crystal & space group & case & method & remark & computed band gap [eV] & measured \\
\hline
Mg2Ir2P & P4/mbm & - & r2SCAN & - & 0.00 & - \\
Cr4Nb5Ru & P4/mmm & - & r2SCAN & - & 0.00 & - \\
Cl2FGa & Pnna & - & HSE06 & - & 5.37 & - \\
AsO4TlZn & P2_1 & - & HSE06 & - & 4.50 & - \\
AlMg3Pt2Y3 & P-62m & (10-10) face, 12.9 Å film & HISS+SOC & - & 0.00 & - \\
EuIO4P2 & P4/mmm & - & r2SCAN & - & 0.00 & - \\
BrClSr & P2_1/m & - & HSE06 & - & 6.27 & - \\
Ba2Li2O40P12Pb7 & P-1 & - & HSE06 & - & 5.45 & - \\
Ba3CaCo2O8 & P-3m1 & - & HSE06 & - & 3.12 & - \\
enargite-type Cu3PSe4 & - & - & HSE06 & - & 1.29 & band gap 1.35 eV (optical band gap) \\
Ga3Pt12Zn & P4/mmm & - & r2SCAN & - & 0.00 & - \\
BaCaF8Hg2 & I-4m2 & - & HSE06 & - & 4.35 & - \\
Cu2S4SiSr & I-42m & - & HSE06 & - & 2.54 & Cu2S4SiSr (trigonal): band gap 3.04 eV \\
wurtzite BP & - & -1.6% uniaxial strain along [11-20] & HSE06 & - & 1.60 & unstrained BP (zinc blende, F-43m): band gap 2.0 eV \\
Pd4CuAl3 & P4/mmm & - & vdW-DF2 & - & 0.00 & - \\
CFO3RbSr & P-6m2 & - & HSE06 & - & 5.96 & - \\
Tm2S3 & P21/m & - & HSE06 & 4f levels left out & 1.98 & Tm2S3 (cubic): band gap 2.43 eV \\
CaCu6Ge2 & P4/mmm & - & r2SCAN & - & 0.00 & - \\
V3SBr6Cl & Cm & - & HSE06 & - & 2.10 & - \\
Ba8Ru3N8 & C2/m & - & HSE06 & - & 0.00 & - \\
Ag2SrTe2 & C2/c & - & r2SCAN+rVV10 & - & 1.33 & - \\
C3H4N6O4 & Pna2_1 & - & HSE06 & - & 2.37 & - \\
AgCl6LuTl2 & P-1 & - & r2SCAN+rVV10 & - & 3.51 & - \\
O3RbRuSr & C2/m & - & HSE06 & - & 2.20 & - \\